TaVO5 (space group P4/n); r2SCAN; S_vib(50 K): 10.5 J/(mol K); S_vib(100 K): 35.7 J/(mol K); S_vib(200 K): 90.3 J/(mol K); S_vib(298 K): 136.5 J/(mol K); S_vib(600 K): 237.3 J/(mol K); S_vib(1000 K): 321.3 J/(mol K)
orthorhombic Pt2MgAgO6 (space group Cmmm); r2SCAN; S_vib(50 K): 12 J/(mol K); S_vib(100 K): 46 J/(mol K); S_vib(200 K): 120 J/(mol K); S_vib(298 K): 186 J/(mol K); S_vib(600 K): 333 J/(mol K); S_vib(1000 K): 454 J/(mol K)
Mn3Fe2Ge3 (space group P63/mcm); r2SCAN; S_vib(50 K): 18.4 J/(mol K); S_vib(100 K): 72.8 J/(mol K); S_vib(200 K): 175.2 J/(mol K); S_vib(298 K): 246.4 J/(mol K); S_vib(600 K): 380.8 J/(mol K); S_vib(1000 K): 481.6 J/(mol K)
Nb2Co2AlBi (space group I-42d); r2SCAN; S_vib(50 K): 11.4 J/(mol K); S_vib(100 K): 45.6 J/(mol K); S_vib(200 K): 116.4 J/(mol K); S_vib(298 K): 168.0 J/(mol K); S_vib(600 K): 267.6 J/(mol K); S_vib(1000 K): 342.6 J/(mol K)
Ba2SrGa2As4 (space group C2/m); r²SCAN+rVV10; S_vib(50 K): 53.1 J/(mol K); S_vib(100 K): 146.7 J/(mol K); S_vib(200 K): 279.0 J/(mol K); S_vib(298 K): 364.5 J/(mol K); S_vib(600 K): 518.4 J/(mol K); S_vib(1000 K): 631.8 J/(mol K)
monoclinic Sc2CaSe4 (space group P2/m); r²SCAN+rVV10; S_vib(50 K): 21.0 J/(mol K); S_vib(100 K): 77.0 J/(mol K); S_vib(200 K): 171.5 J/(mol K); S_vib(298 K): 235.2 J/(mol K); S_vib(600 K): 353.5 J/(mol K); S_vib(1000 K): 441.7 J/(mol K)
cubic CaFrBO3 (space group P213); r2SCAN; S_vib(50 K): 26.4 J/(mol K); S_vib(100 K): 60.0 J/(mol K); S_vib(200 K): 113.4 J/(mol K); S_vib(298 K): 153.0 J/(mol K); S_vib(600 K): 237.0 J/(mol K); S_vib(1000 K): 307.8 J/(mol K)
hexagonal Co3U2Ge (space group P63/mmc); r2SCAN; S_vib(50 K): 21.6 J/(mol K); S_vib(100 K): 70.2 J/(mol K); S_vib(200 K): 151.2 J/(mol K); S_vib(298 K): 205.8 J/(mol K); S_vib(600 K): 307.2 J/(mol K); S_vib(1000 K): 382.8 J/(mol K)
monoclinic lead titanate (PbTiO3) (space group P21/m); r2SCAN; S_vib(50 K): 16.5 J/(mol K); S_vib(100 K): 42.5 J/(mol K); S_vib(200 K): 88.0 J/(mol K); S_vib(298 K): 124.0 J/(mol K); S_vib(600 K): 200.5 J/(mol K); S_vib(1000 K): 261.5 J/(mol K); vs experiment: PbTiO3 (distorted CaTiO3 type, P4mm): standard entropy 26.75 cal/(mol K) (298 K)
zavaritskite (bismuth oxyfluoride) (BiOF); r2SCAN; S_vib(50 K): 11.4 J/(mol K); S_vib(100 K): 33.0 J/(mol K); S_vib(200 K): 68.4 J/(mol K); S_vib(298 K): 93.9 J/(mol K); S_vib(600 K): 143.1 J/(mol K); S_vib(1000 K): 180.9 J/(mol K)
monoclinic Ta2Zn3O8 (space group C2/c); r2SCAN; S_vib(50 K): 23 J/(mol K); S_vib(100 K): 77 J/(mol K); S_vib(200 K): 182 J/(mol K); S_vib(298 K): 272 J/(mol K); S_vib(600 K): 465 J/(mol K); S_vib(1000 K): 624 J/(mol K)
tetragonal barium calcium tungstate (Ba2CaWO6) (space group I4/m); r2SCAN; S_vib(50 K): 28 J/(mol K); S_vib(100 K): 84 J/(mol K); S_vib(200 K): 181 J/(mol K); S_vib(298 K): 257 J/(mol K); S_vib(600 K): 412 J/(mol K); S_vib(1000 K): 535 J/(mol K)
orthorhombic sodium tetrachlorocobaltate (Na2CoCl4) (space group Pnma); r²SCAN+U; S_vib(50 K): 35.7 J/(mol K); S_vib(100 K): 98.0 J/(mol K); S_vib(200 K): 193.9 J/(mol K); S_vib(298 K): 257.6 J/(mol K); S_vib(600 K): 375.9 J/(mol K); S_vib(1000 K): 464.1 J/(mol K)
hexagonal Mn6ScGe6 (space group P6/mmm); r2SCAN; S_vib(50 K): 20 J/(mol K); S_vib(100 K): 96 J/(mol K); S_vib(200 K): 254 J/(mol K); S_vib(298 K): 368 J/(mol K); S_vib(600 K): 584 J/(mol K); S_vib(1000 K): 748 J/(mol K)
CsCl-type GaCo; r2SCAN; S_vib(50 K): 3.0 J/(mol K); S_vib(100 K): 15.0 J/(mol K); S_vib(200 K): 39.6 J/(mol K); S_vib(298 K): 57.4 J/(mol K); S_vib(600 K): 90.8 J/(mol K); S_vib(1000 K): 116.0 J/(mol K)
In2CrF6 (space group P-1); r²SCAN+U; S_vib(50 K): 27.9 J/(mol K); S_vib(100 K): 81.0 J/(mol K); S_vib(200 K): 179.1 J/(mol K); S_vib(298 K): 252.9 J/(mol K); S_vib(600 K): 398.7 J/(mol K); S_vib(1000 K): 510.3 J/(mol K)
orthorhombic NbTlB2O6 (space group Pna21); r2SCAN; S_vib(50 K): 36 J/(mol K); S_vib(100 K): 79 J/(mol K); S_vib(200 K): 152 J/(mol K); S_vib(298 K): 210 J/(mol K); S_vib(600 K): 342 J/(mol K); S_vib(1000 K): 456 J/(mol K)
orthorhombic potassium thiocyanate (KSCN) (space group Pbcm); r2SCAN; S_vib(50 K): 16.8 J/(mol K); S_vib(100 K): 47.6 J/(mol K); S_vib(200 K): 90.8 J/(mol K); S_vib(298 K): 120.4 J/(mol K); S_vib(600 K): 178.8 J/(mol K); S_vib(1000 K): 225.6 J/(mol K); vs experiment: standard entropy 124.3 J/(mol K) (298.15 K, evaluated compilation)
monoclinic ZrSrGe2O7 (space group C2); r2SCAN; S_vib(50 K): 16 J/(mol K); S_vib(100 K): 58 J/(mol K); S_vib(200 K): 147 J/(mol K); S_vib(298 K): 221 J/(mol K); S_vib(600 K): 383 J/(mol K); S_vib(1000 K): 515 J/(mol K)
maricite sodium iron phosphate (NaFePO4); r²SCAN+U; S_vib(50 K): 7.7 J/(mol K); S_vib(100 K): 33.6 J/(mol K); S_vib(200 K): 87.5 J/(mol K); S_vib(298 K): 132.3 J/(mol K); S_vib(600 K): 230.3 J/(mol K); S_vib(1000 K): 312.9 J/(mol K)
triclinic Co(CH4N2S)2(SCN)2 (space group P-1); r²SCAN+rVV10; S_vib(50 K): 39 J/(mol K); S_vib(100 K): 115 J/(mol K); S_vib(200 K): 251 J/(mol K); S_vib(298 K): 361 J/(mol K); S_vib(600 K): 610 J/(mol K); S_vib(1000 K): 835 J/(mol K)
4H-gallium selenide (GaSe); r²SCAN+rVV10; S_vib(50 K): 9.8 J/(mol K); S_vib(100 K): 26.2 J/(mol K); S_vib(200 K): 52.8 J/(mol K); S_vib(298 K): 71.0 J/(mol K); S_vib(600 K): 104.8 J/(mol K); S_vib(1000 K): 130.0 J/(mol K); vs experiment: GaSe (phase not stated): standard entropy 16.8 cal/(mol K) (298 K)
orthorhombic AlZr3N (space group Cmcm); r2SCAN; S_vib(50 K): 6.0 J/(mol K); S_vib(100 K): 31.0 J/(mol K); S_vib(200 K): 83.5 J/(mol K); S_vib(298 K): 124.0 J/(mol K); S_vib(600 K): 204.5 J/(mol K); S_vib(1000 K): 267.0 J/(mol K)
AgRuF6 (space group P-31c); r2SCAN; S_vib(50 K): 43.2 J/(mol K); S_vib(100 K): 93.6 J/(mol K); S_vib(200 K): 176.8 J/(mol K); S_vib(298 K): 238.4 J/(mol K); S_vib(600 K): 364.0 J/(mol K); S_vib(1000 K): 462.4 J/(mol K)